ordered Sn0.5Ge0.4Si0.1 (space group Imm2, #44) (at p = 2 GPa) was studied in r2SCAN+SOC, where its volume equals 27.4 Å³ per atom.

Within r2SCAN, Mg6Pd5As (space group Immm, #71) is found to have a resistivity times mean free path along worst axis of 18.4 ×10⁻¹⁶ Ω m².

MgBeO2 (space group Pna21) was studied in r2SCAN shifted to the HSE06 gap, where its refractive index at long wavelengths equals 1.66, its electronic permittivity equals 2.75, its refractive index at 589 nm equals 1.67, its birefringence at long wavelengths equals 0.007, its birefringence at 589 nm equals 0.007 and its Abbe number equals 68.

Within r2SCAN+rVV10, RbFePuSe3 (space group P2_1/m, #11) is found to have a band centre from the valence band top (filled shells, Pu 5f) of -0.80 eV, an electrons per atom (filled shells, Se 4p) of 4.7 and a band centre from the valence band top (filled shells, Se 4p) of -2.78 eV.

Holes in NdSb (space group Fm-3m) was studied in r2SCAN + SOC (remark: The undoped crystal's own electrons and holes change the coefficient by 10 μV/K or more up to 10²¹ per cm³ at 300 K, up to 10²¹ at 600 K and up to 10²¹ at 900 K, and the second set's often at heavier doping and lower temperature too. Those values, of which some even have their sign reversed, hang on the overlap, and on giving electrons and holes the same relaxation time. r2SCAN can close a real gap. In the DFT code and without spin-orbit coupling, HSE06 gives these bands no gap), where its Seebeck coefficient at 300 K (doping 1e+18 per cm³) equals -8 μV/K, its Seebeck coefficient at 300 K (doping 1e+19 per cm³) equals -8 μV/K, its Seebeck coefficient at 300 K (doping 1e+20 per cm³) equals -7 μV/K and its Seebeck coefficient at 300 K (doping 1e+21 per cm³) equals 8 μV/K.

Experiment gives unstrained Co (P63/mmc) a volume of 11.07 Å³/atom (diffraction). hcp cobalt metal (space group P6_3/mmc, #194) (-0.8% uniaxial strain parallel to [1-100]) was studied in PBEsol, where its volume equals 10.3 Å³ per atom.

Y3Pd4Zn2 (space group C2/m) was studied in r2SCAN, where its width of hyperbolic range equals 0.00 eV and its mean interband ε2 from 800 to 2500 nm equals 39.

Ni2CuB2 (space group P4/mbm) was studied in r2SCAN, where its mean Bader basin volume (Ni) equals 9.1 Å³, its mean Bader basin volume (Cu) equals 9.6 Å³ and its mean Bader basin volume (B) equals 7.3 Å³.

a Hf0.8Sm0.2O1.9 gate dielectric on GaN was studied in dielectric-dependent PBE0 (remark: a learned potential made the glass; 4f levels left out), where its theoretical insulator gap equals 6.191 eV.

melt-quenched amorphous ZrO2–Al2O3 (83.7 mol% ZrO2, 16.3 mol% Al2O3) was studied in r2SCAN (remark: a learned potential made the glass), where its static dielectric constant equals 20.238.

Hf2Zr3N4 (space group P-3m1, #164) was studied in PBEsol, where its lowest optical phonon at the zone centre (negative if imaginary) equals 44.87 cm⁻¹.

AuSnF (space group C2, #5) was studied in r2SCAN, where its bulk modulus equals 58 GPa.

Ag4CdFe2SnO8 (space group P2/c, #13) was studied in r2SCAN, where its bulk modulus equals 132 GPa.

GaCr3S5 (space group P1, #1) was studied in r2SCAN, where its mean Bader charge (Ga) equals 0.66 e, its mean Bader charge (Cr) equals 1.39 e and its mean Bader charge (S) equals -0.97 e.

LaNiSb (space group P63/mmc) was studied in PBEsol (remark: without LO-TO splitting), where its highest zone-center phonon equals 221 cm⁻¹.

Within r2SCAN, RaCN2 (space group R-3m, #166) is found to have a nearest neighbours (C–N) of 1.23 Å and a nearest neighbours (Ra–N) of 2.90 Å.

The (101) face of Ba2TaO4 (space group I4/mmm, #139) (outermost layer O, subsurface Ba and, on the other side, outermost layer Ba, subsurface O) was studied in r2SCAN, where its mean surface energy equals 0.79 J/m² and its mean tensile surface stress averaged over directions equals 1.8 N/m.

BaRh2Sb (space group R-3m) was studied in r2SCAN+rVV10, where its mean Bader charge (Ba) equals 1.26 e, its mean Bader charge (Rh) equals -0.63 e and its mean Bader charge (Sb) equals 0.00 e.

Within r2SCAN, Y3Pt2Ga4 (space group C2/m, #12) is found to have a plasma frequency of 2.98 eV, a rms Fermi velocity of 4.96 ×10⁵ m/s, a resistivity times mean free path of 30.4 ×10⁻¹⁶ Ω m², a lowest plasma frequency of 2.15 eV, a highest plasma frequency of 3.81 eV and a resistivity times mean free path along best axis of 20.5 ×10⁻¹⁶ Ω m².

Within r2SCAN+rVV10, NaAgMnTe2 (space group P3m1, #156) is found to have an energy above hull of 6 meV/atom, a cohesive energy of 3.16 eV/atom, a density of 5.44 g/cm³ and a formation energy with spin-orbit coupling of -0.596 eV/atom.

TiF2Cl2 (space group P2/c, #13) (at p = 4.5 GPa) was studied in rVV10, where its volume equals 16.7 Å³ per atom.

Within r2SCAN, Mn3Ru (space group Immm, #71) is found to have a bulk modulus of 129 GPa.

MgNiTi2O6 (space group R3, #146) was studied in r2SCAN+U, where its elastic constant (C15) equals -4.7 GPa.

Within HSE12s, NaLaHf2O6 (space group R3, #146) is found to have an elastic constant C33 of 204.1 GPa, an elastic constant C44 of 73.84 GPa, a Poisson's ratio (Hill average) of 0.282, a longitudinal speed of sound in a polycrystal of 5.816 km/s, a transverse speed of sound in a polycrystal of 3.205 km/s and an elastic Debye temperature of 449.8 K.

Within r2SCAN+U, sigma-dinickel diphosphate is found to have a rms displacement at 298 K (Ni, a) of 0.077 Å, a rms displacement at 298 K (Ni, b) of 0.072 Å, a rms displacement at 298 K (Ni, c) of 0.072 Å, a rms displacement at 298 K (P, a) of 0.059 Å, a rms displacement at 298 K (P, b) of 0.061 Å and a rms displacement at 298 K (P, c) of 0.063 Å.

Within LDA, WNi2Si2 (space group I4/mmm, #139) (remark: doubtful: it includes the strain energy of another functional's geometry) is found to have a formation energy of -0.29 eV per atom.

Within r2SCAN+rVV10, amorphous Sb15Ge13Te48Se24 (remark: a learned potential made the glass) is found to have a mean Born charge (Ge) of 2.41 e, a mean Born charge (Sb) of 3.07 e, a mean Born charge (Se) of -1.95 e and a mean Born charge (Te) of -0.69 e.

Within r2SCAN, β-barium tetraborate is found to have a formation energy of -2.81 eV per atom.

Within r2SCAN+rVV10, Na2CuAuBr6 (space group P1) is found to have an electrons per atom (filled shells, Cu 3d) of 9.6, a band centre from the valence band top (filled shells, Cu 3d) of -1.59 eV, an electrons per atom (filled shells, Au 5d) of 9.3, a band centre from the valence band top (filled shells, Au 5d) of -4.22 eV, an electrons per atom (filled shells, Br 4p) of 5.5 and a band centre from the valence band top (filled shells, Br 4p) of -2.66 eV.

I(Se) in In6Se7 (space group P2_1/m, #11) (crystallographic site 2e, x/a = 0.16, y/b = 0.25, z/c = 0.49) was studied in HSE06 (remark: further charges may be stable), where its transition level above valence band (+1/0) equals 0.31 eV and its transition level below conduction band (+1/0) equals 0.00 eV.

Within r2SCAN, C15 NbCr2 (space group Fd-3m, #227) is found to have an electron phonon coupling lambda of 0.95, a three lowest branches share of lambda of 33 %, a superconducting temperature of 13 K, a superconducting temperature anisotropic of 13 K, a superconducting temperature by McMillan's formula of 13 K and a superconducting temperature by Allen and Dynes formula of 14 K.

Within r2SCAN+rVV10, Rb2YNpTe4 (space group P2/m, #10) is found to have a formation energy of -1.54 eV per atom.